We ran r2SCAN+rVV10 on CdCN3H6Br3 (C2/c) and found that its energy above hull is 20 meV/atom, its cohesive energy is 3.55 eV/atom and its density is 3.28 g/cm³.
We ran HSE06 on monoclinic Y2MoO6 (C2/c) and found that its volume is 12.7 Å³/atom. In experiments on it, the volume is 12.70 Å³/atom (diffraction).
We ran r2SCAN+U on LuCoO3 perovskite (Pnma) and found that its density is 9.41 g/cm³.
When tetragonal Ti8CO4 (P-4m2) is calculated with r2SCAN, the absorption of a small sphere in water (400 to 700 nm) is 17 μm²/μm³ and the absorption of a small sphere in water (700 to 1350 nm) is 4.4 μm²/μm³.
When Mg2GeO4 (Fd-3m) is calculated with r2SCAN, the mean longitudinal polar phonon is 87 meV.
When rhombohedral ZrRh4Ga3 (R-3m) is calculated with r2SCAN, the formation energy is -0.81 eV/atom.
We ran r2SCAN shifted to the HSE06 gap on tetragonal Li5SbS (P4/mmm) and found that its refractive index at 589 nm (across c) is 2.73 and its refractive index at 589 nm (along c) is 2.67.
When a neutral Zr vacancy defect in hexagonal HfZr5 (P6/mmm) (Wyckoff position 4h (1/3, 2/3, 0.25), Zr-rich limit) is calculated with r2SCAN, the unrelaxed formation energy is 2.44 eV and the change of net moment is 0.0 μB.
We ran r2SCAN+rVV10 shifted to the HSE06 gap on orthorhombic Cs2SnSb2 (Ibam) and found that its refractive index at long wavelengths is 2.68, its electronic permittivity is 7.20, its refractive index at 589 nm is 3.03, its birefringence at long wavelengths is 0.424, its birefringence at 589 nm is 0.554 and its onset of direct absorption at 1 per μm is 1.48 eV.
When triclinic KAlH4P4O14 (P-1) is calculated with r2SCAN+rVV10, the gap slope with pressure is 81.2 meV/GPa, the calculated gap slope with log volume is -3.17 eV, the calculated least direct gap slope with log volume is -3.64 eV and the hydrostatic bulk modulus is 39.0 GPa.
We ran r2SCAN+rVV10 on monolayer SnSe2 on Zr(10-10) (remark: the sheet didn't stay whole) and found that its unrelaxed work of separation is 7.011 J/m², its spacing is 0.953 Å, its work function of the contact is 3.811 eV and its change of vacuum level on adding the sheet is 1.411 eV.
We ran vdW-DF on orthorhombic Co6Zn3SnPb2 (Immm) and found that its density of states within about 0.4 eV of the Fermi level is 0.774 states/eV per atom, its spin polarisation near the Fermi level is 0.83 % and its largest spin moment on one atom is 0.363 μB.